DFT results

| Formula | Space group | Method | Result | experiment |
|---|---|---|---|---|
| Sr$_3$PbS$_4$ | Pmmm, orthorhombic | r2SCAN+rVV10 shifted to the HSE06 gap | RI at 589 nm (along a) 2.50; refractive index at 589 nm for light polarized along b 2.81; index of refraction for c-polarized light (589 nm) 2.48 | - |
| ordered CdTe0.25Se0.25S0.5 | I-42m | r2SCAN+rVV10 shifted to the HSE06 gap | n(E ⊥ c) at 589 nm 2.65; index of refraction for c-polarized light (589 nm) 2.71 | - |
| C$_{11}$H$_{16}$N$_2$O$_2$SiW | P$\bar{1}$, triclinic | r2SCAN+rVV10 shifted to the HSE06 gap | RI at 589 nm (42° from the c axis) 1.86; index of refraction at 10° to the b-axis for a wavelength of 589 nm 1.91; n (λ = 589 nm, E at 41° to a) 2.27 | - |
| FeAl$_2$O$_4$ | I4$_1$/amd, tetragonal | r2SCAN+U shifted to the HSE06 gap | n(E ⊥ c) at 589 nm 1.81; index of refraction for c-polarized light (589 nm) 1.79 | FeAl2O4 (hercynite, Fd-3m): refractive index 1.8 (at 589 nm); FeAl2O4 (spinel, Fd-3m): refractive index 1.83 (at 589 nm) |
| LiAgSrCl4 | Imma | r2SCAN+rVV10 shifted to the HSE06 gap | RI at 589 nm (along a) 1.73; refractive index at 589 nm for light polarized along b 1.79; index of refraction for c-polarized light (589 nm) 1.75 | - |
| PbGe$_4$O$_9$ | P321, trigonal | r2SCAN shifted to the HSE06 gap+SOC | n(E ⊥ c) at 589 nm 1.95; index of refraction for c-polarized light (589 nm) 1.90 | PbGe4O9 (otjisumeite): refractive index 1.943 (single crystal, at 589 nm, greatest principal value) |
| CsTlPbF$_4$ | I4mm, tetragonal | r2SCAN shifted to the HSE06 gap | n(E ⊥ c) at 589 nm 1.76; index of refraction for c-polarized light (589 nm) 1.78 | - |
| Ca$_2$(BO$_3$)Cl | P2$_1$/c, monoclinic | r2SCAN shifted to the HSE06 gap | RI at 589 nm (45° from the c axis) 1.68; refractive index at 589 nm for light polarized along b 1.73; n (λ = 589 nm, E at 34° to a) 1.73 | - |
| K2PtF6 | P-3m1 | r2SCAN shifted to the HSE06 gap | n(E ⊥ c) at 589 nm 1.61; index of refraction for c-polarized light (589 nm) 1.57 | refractive index 1.528 (powder, at 589 nm, in the basal plane, grain immersion in white light), refractive index 1.5 (powder, at 589 nm, along c, grain immersion in white light) |
| K$_3$(AsF$_6$)Cl$_2$ | C2/m, monoclinic | r2SCAN shifted to the HSE06 gap | refractive index at 589 nm for light polarized along b 1.45; RI at 589 nm (along a) 1.45; index of refraction for c-polarized light (589 nm) 1.46 | - |
| Rb$_3$PbHg$_2$F$_9$ | P$\bar{3}$m1, trigonal | r2SCAN shifted to the HSE06 gap | n(E ⊥ c) at 589 nm 1.69; index of refraction for c-polarized light (589 nm) 1.72 | - |
| Tl$_2$Mg(SeO$_3$)$_2$ | R$\bar{3}$m, rhombohedral | r2SCAN shifted to the HSE06 gap+SOC | n(E ⊥ c) at 589 nm 2.20; index of refraction for c-polarized light (589 nm) 2.17 | - |
| AsSe$_6$IF$_6$ | P2/c, monoclinic | r2SCAN+rVV10 shifted to the HSE06 gap | n (λ = 589 nm, E at 47° to a) 2.36; refractive index at 589 nm for light polarized along b 2.63; RI at 589 nm (17° from the c axis) 3.10 | - |
| BaNb$_2$F$_{12}$ | P1, triclinic | r2SCAN shifted to the HSE06 gap | RI at 589 nm (20° from the c axis) 1.52; index of refraction at 32° to the b-axis for a wavelength of 589 nm 1.54; refractive index at 589 nm nearly normal to the bc plane 1.56 | - |
| SrP3 | C2/m | r2SCAN shifted to the HSE06 gap | RI at 589 nm (37° from the c axis) 3.37; refractive index at 589 nm for light polarized along b 3.64; n (λ = 589 nm, E at 51° to a) 3.77 | - |
| ZnBeGe$_2$N$_4$ | I$\bar{4}$, tetragonal | r2SCAN shifted to the HSE06 gap | n(E ⊥ c) at 589 nm 2.26; index of refraction for c-polarized light (589 nm) 2.27 | - |
| C$_7$H$_7$BrN$_2$O | P$\bar{1}$, triclinic | r2SCAN+rVV10 shifted to the HSE06 gap | n (λ = 589 nm, E at 30° to a) 1.62; index of refraction at 54° to the b-axis for a wavelength of 589 nm 1.94; RI at 589 nm (25° from the c axis) 2.04 | - |
| Rb$_2$MgPu$_3$O$_{12}$ | R$\bar{3}$m, rhombohedral | r2SCAN shifted to the HSE06 gap | n(E ⊥ c) at 589 nm 2.33; index of refraction for c-polarized light (589 nm) 2.09 | - |
| C$_{20}$H$_{15}$N$_2$OP | P$\bar{1}$, triclinic | r2SCAN+rVV10 shifted to the HSE06 gap | n (λ = 589 nm, E at 32° to a) 1.74; index of refraction at 29° to the b-axis for a wavelength of 589 nm 1.84; index of refraction for c-polarized light (589 nm) 1.97 | - |
| AuInI$_4$ | I$\bar{4}$, tetragonal | r2SCAN+rVV10 shifted to the HSE06 gap | n(E ⊥ c) at 589 nm 2.47; index of refraction for c-polarized light (589 nm) 2.49 | - |
| Tl(NH$_3$)$_2$Cl | C2/c, monoclinic | r2SCAN+rVV10 shifted to the HSE06 gap | n (λ = 589 nm, E at 15° to a) 1.85; RI at 589 nm (21° from the c axis) 1.88; refractive index at 589 nm for light polarized along b 1.89 | - |
| K2Zn3S4 | Ibam | r2SCAN shifted to the HSE06 gap | RI at 589 nm (along a) 2.20; refractive index at 589 nm for light polarized along b 2.18; index of refraction for c-polarized light (589 nm) 2.14 | - |
| CsNiInCl$_6$ | P312, trigonal | r2SCAN+U+rVV10 shifted to the HSE06 gap | n(E ⊥ c) at 589 nm 1.72; index of refraction for c-polarized light (589 nm) 1.71 | - |
| Y$_2$InNpO$_8$ | Cmmm, orthorhombic | r2SCAN shifted to the HSE06 gap+SOC | RI at 589 nm (along a) 2.19; refractive index at 589 nm for light polarized along b 2.09; index of refraction for c-polarized light (589 nm) 2.26 | - |